DFT results

orthorhombic Ag1 Hg2 S4 Tl1 (space group Pmn2_1, #31) | r2SCAN+rVV10 | shear modulus 12 GPa | Young's modulus 34 GPa
C15 Laves phase BaRh2 | DFT (r2SCAN) | shear modulus 31.1 GPa | Young's modulus 85 GPa
tetragonal Cs2 F5 K1 S1 Zr1 (space group I4mm, #107) | DFT (r2SCAN) | shear modulus 11 GPa | Young's modulus 28 GPa
triclinic C2H9N5O7 (space group P-1, #2) | r2SCAN+rVV10 | shear modulus 10.6 GPa | Young's modulus 28.3 GPa | Poisson ratio 0.34 | density 1.91 g/cm³ | hydrostatic bulk modulus 27.4 GPa | universal anisotropy index 1.9
monoclinic As1 Ca2 Cr1 O6 (space group P2_1/m, #11) | r2SCAN+U | shear modulus 105 GPa | Young's modulus 265 GPa | Poisson ratio 0.26 | density 4.75 g/cm³ | hydrostatic bulk modulus 183 GPa | universal anisotropy index 0.11
hexagonal Hf6 Mn11 Nb2 (space group P-6m2, #187) | DFT (r2SCAN) | shear modulus 80 GPa | Young's modulus 187 GPa
triclinic Bi11 Co2 O20 (space group P1, #1) | r2SCAN+U | shear modulus 29.6 GPa | Young's modulus 73.1 GPa | Poisson ratio 0.23 | density 8.59 g/cm³ | hydrostatic bulk modulus 45.4 GPa | universal anisotropy index 0.55
tetragonal Co3 La2 P4 Ru1 (space group P-4m2, #115) | DFT (r2SCAN) | shear modulus 91.7 GPa | Young's modulus 230 GPa | Poisson ratio 0.25 | density 7.35 g/cm³ | hydrostatic bulk modulus 155 GPa | universal anisotropy index 0.18
tetragonal Ag2 Au1 Zn1 (space group I4/mmm, #139) | DFT (r2SCAN) | shear modulus 23.4 GPa | Young's modulus 65.8 GPa | Poisson ratio 0.40 | density 12.1 g/cm³ | hydrostatic bulk modulus 115 GPa | universal anisotropy index 6.6
orthorhombic In1 N4 Ta1 Zn2 (space group Pmn2_1, #31) | DFT (r2SCAN) | shear modulus 61.6 GPa | Young's modulus 164 GPa | Poisson ratio 0.33 | density 7.56 g/cm³ | hydrostatic bulk modulus 157 GPa | universal anisotropy index 0.05
cubic Ga12 Pd1 U4 (space group Im-3m, #229) | DFT (r2SCAN) | shear modulus 68.8 GPa | Young's modulus 167 GPa | Poisson ratio 0.21 | density 9.84 g/cm³ | hydrostatic bulk modulus 95.8 GPa | universal anisotropy index 0.06
monoclinic O4 Sc1 V1 (space group P2/c, #13) | DFT (r2SCAN) | shear modulus 44.3 GPa | Young's modulus 122 GPa | Poisson ratio 0.37 | density 4.34 g/cm³ | hydrostatic bulk modulus 142 GPa | universal anisotropy index 13; vs experiment: O4 Sc1 V1 (I41/amd): density 3600 kg/m³; O4 Sc1 V1 (zircon, I41/amd): bulk modulus 178 GPa (300 K, high-pressure powder XRD)
monoclinic Hg1 S3 Zn2 (space group Cc, #9) | DFT (r2SCAN) | shear modulus 27 GPa | Young's modulus 72 GPa
tetragonal C1 O1 Ti4 (space group I-4m2, #119) | DFT (r2SCAN) | shear modulus 103 GPa | Young's modulus 258 GPa
monoclinic Ce1 I4 Sr1 (space group C2/c, #15) | r2SCAN+U | shear modulus 12.1 GPa | Young's modulus 30.6 GPa | Poisson ratio 0.27 | density 5.08 g/cm³ | hydrostatic bulk modulus 21.9 GPa | universal anisotropy index 0.74
orthorhombic Ru6 Y5 Zr1 (space group Immm, #71) | DFT (r2SCAN) | shear modulus 55.9 GPa | Young's modulus 147 GPa | Poisson ratio 0.31 | density 8.28 g/cm³ | hydrostatic bulk modulus 129 GPa | universal anisotropy index 0.52